Calculated properties

According to DFT (PBEsol), WAl (P1̄) (keeping the WPt lattice) has an electron-phonon coupling constant λ of 0.442 and a mean free path of electrons at 300 K of 8.337 nm.
At the DFT (PBEsol) level, Be (P63/mmc) (+1.8% shear strain between [0001] and [11-20]) shows an electron-phonon coupling constant λ of 0.176 and a mean free path of electrons at 300 K of 57.56 nm. Measurements on unstrained Be (P63/mmc) find an electron–phonon coupling constant of 0.23 (by McMillan's formula).
At the DFT (PBEsol) level, ordered RuGa₀.₅Al₀.₅ (Fm3̄m) shows an electron-phonon coupling constant λ of 0.378 and a mean free path of electrons at 300 K of 7.043 nm.
According to DFT (PBEsol), Mo2C (Pnnm) (on the lattice of Nb2C) has an electron-phonon coupling constant λ of 0.788 and a mean free path of electrons at 300 K of 2.827 nm. In experiments on unstrained Mo2C (Pbcn), the electron–phonon coupling constant is 0.51 (polycrystal, by McMillan's formula, inverted McMillan formula).
At the r2SCAN meta-GGA level, LaYGaGe (Amm2) shows an electron-phonon coupling constant λ of 0.478 and a mean free path of electrons at 300 K of 3.026 nm.
According to DFT (PBEsol), Zr₆RhNi (Pm3̄) (keeping the Nb₆RhNi lattice) has an electron-phonon coupling constant λ of 0.873 and a mean free path of electrons at 300 K of 2.115 nm.
According to r2SCAN meta-GGA, ScYIr₄ (F4̄3m) has an electron-phonon coupling constant λ of 0.464 and a mean free path of electrons at 300 K of 3.074 nm.